DFT results

[r2SCAN] Os/InAlP₂(110) interface: energy per unit interface area = 1.81 J/m^2
[r2SCAN] potassium copper sulfide KCu₂S₃ in Cmcm: elastic shear modulus = 12 GPa, Young's modulus E = 33 GPa
[r2SCAN+rVV10] C₁₀H₁₀Cu₃N₄O₁₂ in P2₁/c: energy above hull (E_hull) = 156 meV per atom, E_coh per atom = 4.93 eV/atom, crystallographic density Dx = 2.67 g/cm^3
[r2SCAN] ZnCN2 in I-42d, at 600 K: median free path of the heat carriers = 17 nm, median vg of heat-carrying phonons = 2.4 km s⁻¹, κ-weighted median phonon relaxation time = 6.4 ps
[PET-OMat-S (machine-learned potential)] Hg₄SSe₂Te in P3m1: lowest q = 0 optical phonon frequency ν_opt (minus sign if imaginary) = 18.99 1/cm
[r2SCAN+rVV10] Sb₃Te₂S in P-3m1: ηQ(S) = 0.00
[r2SCAN] YPt₂Zn₃ intermetallic in P6/mmm: absorption cross section per unit volume of a small sphere in water from 400 to 700 nm = 29 μm²/μm³, absorption cross section per unit volume of a small sphere in water from 700 to 1350 nm = 3.9 μm²/μm³
[r2SCAN] Nd2Pd2O7 in Fd-3m (remark: 4f levels left out): energy above hull (E_hull) = 0.0 meV per atom, crystallographic density Dx = 7.26 g/cm^3
[r2SCAN+rVV10] Im-3m Fe(110)/F-43m NbFeSb(110) junction (remark: this method failed a lab check: work of separation): separation work = 4.48 J/m^2
[r2SCAN+rVV10 with HSE06 band edges] Tl(0001) on BaWO4(001) (scheelite structure): electron injection barrier = 1.74 eV
[PBEsol] B₄P₃As in I-42m, -1% uniaxial strain along [001]: lattice parameter a = 4.593 Å, lattice parameter c = 9.072 Å, crystallographic density Dx = 3.663 g/cm^3, mean nearest-neighbour (NN) spacing = 1.965 Å, minimum first-shell distance around As = 2.049 Å, maximum first-shell As–neighbour separation r_max = 2.049 Å
[optB88-vdW] Eu in Im-3m: spin moment per Eu atom = 7.04 μB [experiment: Eu (bcc, Im-3m): ordered moment = 5.9 μB (for Eu, helicoidal structure)]
[r2SCAN] B2 ScCu in Pm-3m: superconducting gap Δ = 0.10 meV, superconducting London penetration depth = 43 nm, coherence length in the superconducting state = 780 nm, renormalized Sommerfeld coefficient γ0(1 + λep) = 4.3 mJ/(K² mol of formula units), total density of states at EF (spin up + spin down) = 0.62 per eV per atom, ħω_p = 5.5 eV
[r2SCAN+U] barium gallium chromium oxide BaGaCr₂O₈ in P-3 (remark: has imaginary modes; without LO-TO splitting): ω_max(Γ) = 955 1/cm
[r2SCAN + spin-orbit coupling] tungsten oxide WO₃ in Cmcm, conduction electrons: Seebeck coefficient (1e+18 cm⁻³ doping, 900 K) = -668 uV/K, Seebeck coefficient (1e+19 cm⁻³ doping, 900 K) = -471 uV/K, Seebeck coefficient (1e+20 cm⁻³ doping, 900 K) = -282 uV/K, Seebeck coefficient (1e+21 cm⁻³ doping, 900 K) = -110 uV/K
[r2SCAN+rVV10] MgN₂Cl₂ in C2/m: hole mass along the b-axis = 3.1 m_e, a-axis hole mass mh,a = 3.3 m_e
[r2SCAN] tungsten germanide W₃Ge in Pm-3n: absorptive part of the interband relative permittivity at 3 eV = 27, absorptive part of the interband relative permittivity at 5 eV = 15
[r2SCAN] MnCoGe in P4/nmm: plasma frequency = 2.62 eV, root-mean-square Fermi velocity = 2.72 ×10⁵ m/s, bulk resistivity × electron mean free path = 24.3 ×10⁻¹⁶ Ω m², ωp,min = 1.30 eV, maximum plasma frequency = 3.08 eV, ρλ product along the best axis = 19.0 ×10⁻¹⁶ Ω m²
[HSE06+BSE] CBr₄ in I-42m, at 3 GPa: binding energy of the first direct exciton = 1.186 eV, refractive index n at 589 nm with electron-hole interaction = 2.156 [experiment: CBr4 (monoclinic, C2/c) at ambient pressure: refractive index = 1.726 (at 589 nm, greatest principal value)]
[r2SCAN] ScPd₂Ga intermetallic in P6₃/mmc: reflectance at 450 nm = 47 %, reflectance at 550 nm = 35 %, reflectance at 633 nm = 45 %, reflectance at 650 nm = 49 %
[r2SCAN] Bi₂TbO₄I in P4/mmm: electron effective mass mn* (density of states) = 0.26 m_e, effective density of states in the conduction band at room temperature = 3.2e+18 cm^-3, energy difference between the first and second conduction bands = 1.71 eV, mh = 0.77 m_e, valence-band density-of-states effective mass = 3.3 m_e, Nv at room temperature = 1.5e+20 cm^-3
[r2SCAN+D3(BJ)] aluminum gallium titanium oxide AlGa₃TiO₈ in Cm: average volume per atom = 11 Å³/atom
[RPBE] NaHg2 in P6/mmm, compare: elements: volume calculated with the RPBE functional = 28.84 Å³/atom, RPBE enthalpy of formation ΔHf at 0 K = -0.069 eV/atom [experiment: volume = 23.58 Å³/atom (diffraction), formation enthalpy = -18.7 kcal/mol (298 K)]
[HSE06] indium aluminum nitride InAl₃N₄ in Cm, (010) surface, top layer InAl₃N₄, then InAl₃N₄, from the bulk band edges: surface electron affinity (EA) = 2.5 eV